DFT results

| Crystal | Space group | Case | lab value | Functional | Remark | Result |
|---|---|---|---|---|---|---|
| AlZnSm2 | P4/mmm, #123 | on the lattice of Sm2ZnIn | - | HSE | doubtful: a control may not isolate what it is meant to, or may not be quite as described | lowest zone-centre optic mode frequency (negative when imaginary) 63.94 cm⁻¹ |
| Zn4Cu2Y3 | C2/m, #12 | - | - | r²SCAN | - | Y 4d projected DOS at the Fermi level (states/eV per Y atom) 1.36; Cu 3d projected DOS at the Fermi level (states/eV per Cu atom) 0.12; Zn 3d projected DOS at the Fermi level (states/eV per Zn atom) 0.012 |
| Mg5S3Se2 | I-4m2 | - | - | r2SCAN+D3(BJ) | doubtful: it includes the strain energy of another functional's geometry | heat of formation -1.61 eV atom⁻¹ |
| Rh2RuMg2Sc5 | P4/mbm, #127 | - | - | r²SCAN | - | reflectivity (450 nm) 49 %; reflectivity (550 nm) 52 %; reflectivity (633 nm) 58 %; reflectivity (650 nm) 59 % |
| SrPb3Po4 | Pm-3m | - | - | GGA-PBEsol | - | electron effective mass 0.07 m_e |
| CrZn2O4 | C2/c, #15 | - | - | N12 | - | maximum spin magnetic moment on a single atom 1.724 μB |
| ordered Ta0.5Nb0.5C | R-3m, #166 | - | - | r²SCAN | - | DOS at E_F with SOC 0.33 per eV per atom; cohesive energy per atom with spin-orbit coupling (SOC) 7.94 eV atom⁻¹ |
| BiMn2S | R-3m, #166 | - | - | HSE | - | calculated band gap 0.00 eV |
| Sc6TeO12 | R-3, #148 | interstitial O, in the growth that favours it most | - | r2SCAN with HSE06 band edges | - | formation energy E_f of the defect with charge +2 for a Fermi level at the top of the valence band 1.12 eV; formation energy E_f of the defect with charge +1 for a Fermi level at the top of the valence band 1.54 eV; formation energy E_f of the defect with charge 0 for a Fermi level at the top of the valence band 2.83 eV; formation energy E_f of the defect with charge -1 for a Fermi level at the top of the valence band 5.80 eV; formation energy E_f of the defect with charge -2 for a Fermi level at the top of the valence band 7.85 eV |
| Cu3Au-type Ir3Ti | - | - | - | r²SCAN | - | reflection dip wavelength λ_dip 740 nm; dip reflectivity R_dip 46 % |
| InZn3CuS5 | P1, #1 | Nd substituting for In, site 1a at 1.0 0.6 0.2, in the growth that favours it most | - | r2SCAN with HSE06 band edges | - | formation energy E_f of the defect with charge 0 for a Fermi level at the top of the valence band 1.20 eV; formation energy E_f of the defect with charge -1 for a Fermi level at the top of the valence band 3.94 eV; formation energy E_f of the defect with charge -2 for a Fermi level at the top of the valence band 6.36 eV |
| NpPbLi2S4 | P2/m, #10 | - | - | HSE | - | calculated band gap 1.45 eV |
| tetragonal dimolybdenum nitride | - | +2.4% uniaxial strain along [110] | unstrained Mo2N (I41/amd): volume = 11.76 Å³/atom (diffraction) | GGA-PBEsol | - | V/N 11.9 Å^3/atom |
| Ru5CoNb4 | C2/m, #12 | - | - | r²SCAN | - | bulk modulus B 243 GPa |
| CsB9H14 (cesium tetradecahydrononaborate) | P-1, #2 | (100) surface, terminated by H (out of BH) over 2 H (out of B2H5), a half-occupied layer of H, a half-occupied layer of H, B2H3 (out of B2H5), B, B (out of BH) and BH | - | r²SCAN | - | perpendicular relaxation of the outermost hydrogen atoms away from the slab's central plane 0.08 Å |
| Nb2ScLaSi2 | Ima2, #46 | - | - | HSEsol | - | calculated band gap 0.00 eV |
| (100) CuTlF3 surface | I4/mcm, #140 | 11.9 Å film | - | GGA-PBEsol | - | calculated band gap 0.00 eV |
| CSi5 | C222 | - | - | r²SCAN | - | heat of formation 0.18 eV atom⁻¹ |
| Pb2CrF7 | P21/c | - | - | r2SCAN+U | - | bulk modulus B 36 GPa |
| La2CuZnAl6 | P4mm | - | - | r²SCAN | - | ε_2 at 0.5 eV excluding the intraband (Drude) term 73; ε_2 at 0.75 eV excluding the intraband (Drude) term 53; ε_2 at 1 eV excluding the intraband (Drude) term 43; ε_2 at 1.25 eV excluding the intraband (Drude) term 35; ε_2 at 1.5 eV excluding the intraband (Drude) term 27; ε_2 at 2 eV excluding the intraband (Drude) term 29 |
| Zn2PdHf3 | P4mm, #99 | - | - | r²SCAN | - | bulk modulus B 132 GPa |
| InAlP (In fraction 0.5)/GaAs interface, (110) orientation, at the in-plane lattice constant of GaAs | - | - | the interface of GaAs with In0.5Al0.5P: valence band offset = 0.62 eV (GaAs's edge is the higher) | HSE06 with spin–orbit coupling | - | valence-band offset (In0.5Al0.5P minus GaAs) -0.750 eV; calculated energy gap of In0.5Al0.5P 2.168 eV; calculated energy gap of GaAs 1.304 eV |
| RuTcHf2 | Fm-3m, #225 | - | - | r²SCAN | - | reflectivity (450 nm) 50 %; reflectivity (550 nm) 52 %; reflectivity (633 nm) 46 %; reflectivity (650 nm) 45 % |
| Ag2HgGeTe2S2 | C2 | Hg vacancy, in the growth that favours it most | - | r2SCAN+rVV10 with HSE06 band edges | - | E_form (E_F at midgap) 0.94 eV |